Computed values

formula & symmetry & system & lab value & method & remark & ω_max(Γ) [1/cm] \\
\hline
WPt2 intermetallic & I4/mmm, #139 & - & - & DFT (PBEsol) & without LO-TO splitting & 178 \\
Y2TiO5 & Pnma & - & - & r2SCAN meta-GGA & without LO-TO splitting & 681 \\
B2NP & P-4m2 & at 2 GPa & - & r2SCAN meta-GGA & without LO-TO splitting & 928 \\
CuSc3As2Te2 & P-4m2, #115 & - & - & BEEF-vdW & without LO-TO splitting & 260 \\
silver bismuth palladium fluoride (AgBiPdF6) & P42nm, #102 & - & - & r2SCAN meta-GGA & has imaginary modes; without LO-TO splitting & 464 \\
LaNi4B & P6/mmm & - & - & r2SCAN meta-GGA & without LO-TO splitting & 579 \\
Ta2Ru3IrAl2 intermetallic & P4mm, #99 & - & - & PET-OMAD-S (machine-learned potential) & without LO-TO splitting & 362 \\
BiSb3P4Te4 & P1 & - & - & MACE-MPA-0+D3(BJ) (machine-learned potential) & without LO-TO splitting & 336 \\
MgNi2In intermetallic & P63/mmc, #194 & - & - & PET-OMat-S (machine-learned potential) & without LO-TO splitting & 307 \\
radium bismuth oxide (RaBi2O6) & P-31m, #162 & - & - & DFT (PBEsol) & without LO-TO splitting & 553 \\
Mg3Mn3Se4Te2 & P3m1, #156 & (0001) biaxial strain, ε = +1% & - & HSE06 hybrid DFT & not the ground state; without LO-TO splitting & 305 \\
IrCu2Al3 intermetallic & Cmmm, #65 & - & - & PET-OMat-S (machine-learned potential) & without LO-TO splitting & 336 \\
CuGeP2 & I-42d & +2% biaxial strain in the (001) plane & - & DFT-LDA & without LO-TO splitting & 359 \\
Bi6ZrO12 & R-3 & - & - & r2SCAN meta-GGA & has imaginary modes; without LO-TO splitting & 672 \\
Zr2GeAsTe2 & P-4m2, #115 & - & - & rVV10 & without LO-TO splitting & 219 \\
lanthanum silver silicide (La2AgSi) & Fm-3m, #225 & - & - & PET-OMAD-S (machine-learned potential) & without LO-TO splitting & 185 \\
HgZnSe2 & Cm & - & - & r²SCAN+rVV10 & without LO-TO splitting & 219 \\
calcium zinc fluoride (CaZnF4) & I41/amd, #141 & - & CaZnF4 (scheelite, I41/a): highest zone-centre phonon = 474 cm⁻¹ (single crystal, 300 K, Raman scattering) & r2SCAN meta-GGA & without LO-TO splitting & 555 \\
sodium indium gallium selenide (Na2InGaSe4) & I-4, #82 & at 1.5 GPa & - & PET-OMat-S (machine-learned potential) & without LO-TO splitting & 248 \\
YB2C2 & I4/mcm, #140 & - & - & PET-OMAD-S (machine-learned potential) & without LO-TO splitting & 1336 \\
zinc manganese oxide (Zn3MnO4) & Pmn21, #31 & - & - & r²SCAN+U & without LO-TO splitting & 541 \\
Cr3MnGa2 intermetallic & P4mm, #99 & - & - & vdW-DF2 & without LO-TO splitting & 349 \\
calcium iridium zinc carbide (Ca2IrZnC) & P4/mmm, #123 & - & - & PET-OMat-S (machine-learned potential) & without LO-TO splitting & 763 \\
C14H14B2N2O12Pt & P-1, #2 & at 6 GPa & - & r²SCAN+D3(BJ) & without LO-TO splitting & 3589 \\
RhCu intermetallic & P4mm, #99 & - & - & PET-OMat-S (machine-learned potential) & without LO-TO splitting & 247 \\
gadolinium titanate (Gd2Ti2O7) & C2/m, #12 & - & - & CHGNet 0.3.0 (machine-learned potential) & without LO-TO splitting & 797 \\
indium tin selenide (In2SnSe) & I-42d, #122 & - & - & r²SCAN+rVV10 & without LO-TO splitting & 198 \\
Mg2HfZrPt4 intermetallic & P4/mmm, #123 & - & - & PET-MAD-S 1.6 (machine-learned potential) & without LO-TO splitting & 282 \\
PbZrO3 & P21/m & - & - & r2SCAN meta-GGA & without LO-TO splitting & 651 \\
nickel pyrovanadate (Ni2V2O7) & C2/m, #12 & - & - & r²SCAN+U & without LO-TO splitting & 923 \\
yttrium scandium indium nitride (YSc2InN4) & I4/mmm, #139 & - & - & PET-MAD-S 1.6 (machine-learned potential) & without LO-TO splitting & 530 \\
In5P3Sb2 & I-4m2 & - & - & r2SCAN meta-GGA & without LO-TO splitting & 306 \\